## monoclinic NaCuSe2 in P21/c, no. 14
r2SCANh results
average volume per atom: 22 Å3/atom

## V2Al in I4/mmm
DFT (PBEsol) results
DOS within ~0.2 eV of EF: 0.899 states/eV per atom
Fermi velocity averaged over the Fermi surface: 2.880 10⁵ m/s
Hill shear modulus: 97.50 GPa
Hill-averaged Young's modulus: 243.0 GPa
elastic stiffness coefficient c11: 253.9 GPa
elastic stiffness coefficient c12: 138.7 GPa

## orthorhombic BaAl2Se2S2 in Cccm, no. 66
r2SCAN+rVV10 results
ΔE_hull: 7 meV per atom
atomization energy per atom: 4.66 eV per atom
mass per unit volume: 3.63 g/cm^3

## monoclinic Cs4Pb4I3Cl9 in Pm, no. 6, +2% biaxial strain in the (100) plane
DFT (r2SCAN) results
hole conductivity effective mass (directional harmonic mean): 1.886 mₑ
strain energy per atom: 1.585 meV per atom
average in-plane stress (tensile positive): 0.392 GPa

## orthorhombic Ta2Pt3Se8 in Pbam, no. 55, point defect Eu(Pt), site 2a at 0 0 0, in the growth that favours it most
r2SCAN with HSE06 band edges results
midgap formation energy: 1.76 eV

## rhombohedral lanthanum aluminium oxide in R-3c, no. 167, Mg(Al)–V(La) center
hybrid DFT (HSE06) results
remark: the host may rearrange around Mg_Al–v_La(0)
total magnetization for charge state q = 0: 0 Bohr magnetons

## UPTe in I4/mmm, neutral Te-on-P antisite, 30-atom cell, from the pure elements
DFT (PBEsol) results
ΔEf: 1.1 eV

## rhombohedral Sb2Se2Te in R-3m, no. 166, at 3 GPa
HSE03 results
theoretical band-gap energy: 0.3 eV

## Y2AuSn in P21/m
DFT (r2SCAN) results
unscreened plasma frequency: 3.04 eV
root-mean-square Fermi velocity: 3.41 ×10⁵ m/s
resistivity–mean free path product (ρλ): 20.3 ×10⁻¹⁶ Ω m²
lowest plasma frequency ωp: 2.01 eV
largest intraband plasma frequency: 4.31 eV
resistivity × MFP along the best axis: 11.1 ×10⁻¹⁶ Ω m²

## tetragonal AgInSiSe4 in I-4, no. 82, (110) slab, top layer a half-occupied layer of Se, then In, from the bulk band edges
hybrid DFT (HSE06) results
VBM depth below vacuum: 5.9 eV

## orthorhombic La2PdPt in Amm2, no. 38
DFT (r2SCAN) results
worst-axis ρ0λ: 17.2 ×10⁻¹⁶ Ω m²

## orthorhombic EuICl in Pnma, no. 62
r2SCAN+rVV10 results
I quadrupolar coupling constant CQ (absolute value): 140 MHz
I NQR frequency ν_NQR (highest line): 41.9 MHz
principal EFG component Vzz at the Cl site: 1.69 ×10²¹ V/m²
Cl-site field-gradient asymmetry parameter: 0.36
Cl quadrupolar coupling constant CQ (absolute value): 3.35 MHz
Cl NQR frequency ν_NQR (highest line): 1.71 MHz

## HfTiGe in I4/mmm, neutral B interstitial, 30-atom cell
optB88-vdW results
DOS within ~0.4 eV of EF: 0.755 states/eV per atom

## orthorhombic Sr3P4 in Fdd2, no. 43, (100) slab, top layer P, then P and 3 Sr, from the bulk band edges
r2SCAN+rVV10 results
VBM depth below vacuum: 3.7 eV

## orthorhombic molybdic anhydride in Pnma, no. 62
r2SCAN+rVV10 results
exfoliation energy: 25.0 meV/Å^2
exfoliation energy: 45 meV per atom
single-layer ionization energy (IE): 8.85 eV
1L electron affinity: 6.65 eV

## monoclinic Rb3K3CrI8 in C2/m, no. 12
r2SCAN+U+rVV10 results
ΔE_hull: 41 meV per atom
mass per unit volume: 3.41 g/cm^3
ΔHf (incl. SOC): -1.422 eV per atom

## tetragonal Nb4CrSi3 in I4/mcm, no. 140, (211) slab
DFT (r2SCAN) results
surface energy: 2.5 J m⁻²

## orthorhombic SiSbAs in Pbam, no. 55
DFT (r2SCAN) results
magnetic moment per atom: 0.0 Bohr magnetons per atom

## NaCl-type potassium bromide
DFT (r2SCAN) results
average volume per atom: 36 Å3/atom
observed: volume 35.69 Å³/atom (diffraction)

## monoclinic bismuth iron oxide in Pm, no. 6
r2SCAN+U results
principal EFG component Vzz at the Bi site: -37.5 ×10²¹ V/m²
Bi-site field-gradient asymmetry parameter: 0.41
Bi quadrupolar coupling constant CQ (absolute value): 383 MHz
Bi NQR frequency ν_NQR (highest line): 63.0 MHz
principal EFG component Vzz at the Fe site: -3.00 ×10²¹ V/m²
Fe-site field-gradient asymmetry parameter: 0.46

## La2GeTe4 in P-4m2, no spin
r2SCAN+rVV10 results
theoretical band-gap energy: 0.0 eV

## hcp aluminium in P63/mmc, no. 194, (10-10) slab, top layer Al, then Al
DFT (r2SCAN) results
outward displacement of the outermost Al atoms relative to the slab centre: -0.07 Å

## wurtzite ZnTe in P63mc, -0.8% biaxial strain in the (10-10) plane
N12 results
effective mass of electrons: 0.09 mₑ
observed: unstrained ZnTe (F-43m): electron mass 0.13 m_e

## cubic PdSn2 in Fm-3m, no. 225
DFT (LDA) results
average volume per atom: 22 Å3/atom
observed: PdSn2 (I41/acd): volume 21.37 Å³/atom (diffraction)

## monoclinic Rb2Ce2VSe6 in C2/m, no. 12
r2SCAN+rVV10 results
effective density of states for holes at T = 300 K: 1.4e+21 per cm³
valence-band separation Ev1 − Ev2 within the VBM spin channel: 0.00 eV
splitting between the highest spin-up and highest spin-down valence states: 0.81 eV

## rhombohedral Nb2Ru3Sn2 in R3m, no. 160
hybrid DFT (HSE06) results
theoretical smallest valence-to-conduction band gap at the same k-point: 1.448 eV

## cubic ScZr7 in Fm-3m, no. 225
DFT (r2SCAN) results
principal EFG component Vzz at the Sc site: 0.00 ×10²¹ V/m²

## Na4Np3VS8 in R-3m
DFT (r2SCAN) results
principal EFG component Vzz at the V site: -0.82 ×10²¹ V/m²
V-site field-gradient asymmetry parameter: 0.00
V quadrupolar coupling constant CQ (absolute value): 1.04 MHz
V NQR frequency ν_NQR (highest line): 0.222 MHz

## monoclinic BaCeCl4 in C2/c, no. 15
r2SCAN+U results
mass per unit volume: 3.84 g/cm^3

## cubic ScTiCoRu in F-43m, no. 216
DFT (r2SCAN) results
nearest-neighbour Sc–Co distance: 2.68 Å
nearest-neighbour Sc–Ru distance: 2.68 Å
nearest-neighbour Ti–Co distance: 2.68 Å

## LuNi2SiH in Cmcm
DFT (r2SCAN) results
worst-axis ρ0λ: 26.5 ×10⁻¹⁶ Ω m²

## cubic ordered Mg0.5Zn0.5Ag in Fm-3m, no. 225
DFT (r2SCAN) results
high-energy cut-off of the phonon spectrum: 31 meV